* inverse spinel magnesium ferrite (space group Imma, orthorhombic): r2SCAN (remark: in the model cell's axes, which needn't be the real crystal's) elastic stiffness constant C11 301 GPa, elastic stiffness constant C12 107 GPa, elastic stiffness constant C13 134 GPa, elastic stiffness constant C33 270 GPa, elastic stiffness constant C44 98.2 GPa, elastic stiffness constant C66 62.9 GPa
* 2H-SnS2 (space group P-3m1): revPBE (remark: it relaxed far from the starting structure; from a calculation that gave no moduli) elastic stiffness constant C11 77.6 GPa, elastic stiffness constant C12 18.9 GPa, elastic stiffness constant C13 0.0 GPa, elastic stiffness constant C33 0.2 GPa, elastic stiffness constant C44 0.2 GPa, elastic stiffness constant C66 29.3 GPa; vs experimental value: C33 = 39 GPa (2H (also labelled 1T), trigonal berndtite, single crystal, 295 K, rho*v_L^2 from time-domain Brillouin scattering velocity)